La2YAlO6 (space group R-3, No. 148) | PET-OMAD-S (machine-learned potential) | lowest optical phonon at the zone centre (negative if imaginary) 88.86 cm⁻¹ | mean linear thermal expansion coefficient at 300 K 6.014 10⁻⁶/K | mean Grüneisen parameter at 300 K 0.982 | heat capacity at constant pressure at 300 K 205.8 J/(mol K) | entropy at 298.15 K 230.2 J/(mol K)
La2AsSe (space group P4/mmm, No. 123) | DFT-r2SCAN | lowest optical phonon at the zone centre (negative if imaginary) 80.08 cm⁻¹ | mean linear thermal expansion coefficient at 300 K 9.363 10⁻⁶/K | thermal expansion coefficient across the c axis at 300 K 9.378 10⁻⁶/K | thermal expansion coefficient along the c axis at 300 K 9.334 10⁻⁶/K | mean Grüneisen parameter at 300 K 1.465 | heat capacity at constant pressure at 300 K 98.92 J/(mol K)
ZrN (space group P63/mmc, No. 194) | PET-OMAD-S (machine-learned potential) | lowest optical phonon at the zone centre (negative if imaginary) 174.0 cm⁻¹ | mean linear thermal expansion coefficient at 300 K 7.892 10⁻⁶/K | thermal expansion coefficient across the c axis at 300 K 7.072 10⁻⁶/K | thermal expansion coefficient along the c axis at 300 K 9.532 10⁻⁶/K | mean Grüneisen parameter at 300 K 1.945 | heat capacity at constant pressure at 300 K 39.28 J/(mol K); vs lab value: ZrN (B1 (NaCl), Fm-3m): linear thermal expansion coefficient 7.2 10⁻⁶/K; ZrN (Fm-3m): linear thermal expansion coefficient 7.03 10⁻⁶/K (ceramic, mean up to this temperature), linear thermal expansion coefficient 7.2 10⁻⁶/K (mean), heat capacity 40.4 J/(mol K) (298 K)
marcasite-type OsSb2 | DFT-r2SCAN | lowest optical phonon at the zone centre (negative if imaginary) 98.75 cm⁻¹ | mean linear thermal expansion coefficient at 300 K 6.124 10⁻⁶/K | mean Grüneisen parameter at 300 K 1.396 | heat capacity at constant pressure at 300 K 71.70 J/(mol K) | entropy at 298.15 K 102.39 J/(mol K)
MgYPt2 (space group Fm-3m, No. 225) | DFT-r2SCAN | lowest optical phonon at the zone centre (negative if imaginary) 68.09 cm⁻¹ | mean linear thermal expansion coefficient at 300 K 14.80 10⁻⁶/K | mean Grüneisen parameter at 300 K 2.452 | heat capacity at constant pressure at 300 K 100.20 J/(mol K) | entropy at 298.15 K 174.68 J/(mol K)
Al5P2As2Sb (space group Imm2, No. 44) | DFT-r2SCAN | lowest optical phonon at the zone centre (negative if imaginary) 65.79 cm⁻¹ | mean linear thermal expansion coefficient at 300 K 3.542 10⁻⁶/K | mean Grüneisen parameter at 300 K 0.524 | heat capacity at constant pressure at 300 K 216.1 J/(mol K) | entropy at 298.15 K 259.1 J/(mol K)
Sr2AuSb (space group Fm-3m, No. 225) | PET-OMAD-S (machine-learned potential) | lowest optical phonon at the zone centre (negative if imaginary) 42.17 cm⁻¹ | mean linear thermal expansion coefficient at 300 K 22.99 10⁻⁶/K | mean Grüneisen parameter at 300 K 2.060 | heat capacity at constant pressure at 300 K 102.40 J/(mol K) | entropy at 298.15 K 206.36 J/(mol K)
ScNi2Si2 (space group I4/mmm, No. 139) | PET-OMAD-S (machine-learned potential) | lowest optical phonon at the zone centre (negative if imaginary) 165.4 cm⁻¹ | mean linear thermal expansion coefficient at 300 K 11.28 10⁻⁶/K | mean Grüneisen parameter at 300 K 1.845 | heat capacity at constant pressure at 300 K 111.05 J/(mol K) | entropy at 298.15 K 124.75 J/(mol K)